Calculated properties

Q: What does PBEsol give for c-boron phosphide (-1% uniaxial deformation along [110])?
A: The minimum optical phonon frequency ω$_{min}$ at the Γ point (imaginary modes negative) is 810.8 cm-1, the average lattice thermal conductivity at 300 K is 528.9 W/(m K) and the isotropic average of the lattice thermal conductivity tensor at 300 K in the absence of isotopic disorder is 594.8 W/(m K).
Experiment gives unstrained BP (F-43m) a thermal conductivity of 490 W/(m K) (295 K, time-domain thermoreflectance).

Q: What does MACE-MPA-0 (machine-learned potential) give for NbTiN2 (P-6m2)?
A: The minimum optical phonon frequency ω$_{min}$ at the Γ point (imaginary modes negative) is 216.1 cm-1.

Task: estimate the Stillinger-Weber (force field) result for sphalerite (zinc sulphide) (biaxially strained by -1.2% in the (001) plane).
Answer: minimum optical phonon frequency ω$_{min}$ at the Γ point (imaginary modes negative) 475.0 cm-1

Q: What does PBEsol give for table salt (+1.6% uniaxial deformation along [110])?
A: The minimum optical phonon frequency ω$_{min}$ at the Γ point (imaginary modes negative) is 162.9 cm-1.

Task: estimate the BLYP+D3(BJ) result for Mg$_2$PI (R$\bar{3}$m).
Answer: minimum optical phonon frequency ω$_{min}$ at the Γ point (imaginary modes negative) 38.14 cm-1

Q: What does PBEsol give for alpha-copper gallium oxide (+3.6% uniaxial deformation along [0001])?
A: The minimum optical phonon frequency ω$_{min}$ at the Γ point (imaginary modes negative) is 126.9 cm-1, the average lattice thermal conductivity at 300 K is 23.64 W/(m K), the κ$_{ph}$(300 K) perpendicular to the c axis is 18.91 W/(m K), the c-axis κ$_{lat}$ at 300 K is 33.10 W/(m K) and the isotropic average of the lattice thermal conductivity tensor at 300 K in the absence of isotopic disorder is 24.08 W/(m K).

Q: What does PBEsol give for PdAuSnSb (P3m1)?
A: The minimum optical phonon frequency ω$_{min}$ at the Γ point (imaginary modes negative) is 65.90 cm-1, the basal-plane resistivity due to electron-phonon scattering at 300 K is 12.81 μΩ cm, the phonon-limited resistivity along the c axis at 300 K is 20.42 μΩ cm, the λ$_e$-ph is 0.501 and the electronic mean free path at T = 300 K is 8.388 nm.

Task: estimate the r2SCAN result for NbMoSiC (P$\bar{6}$m2).
Answer: minimum optical phonon frequency ω$_{min}$ at the Γ point (imaginary modes negative) 113.4 cm-1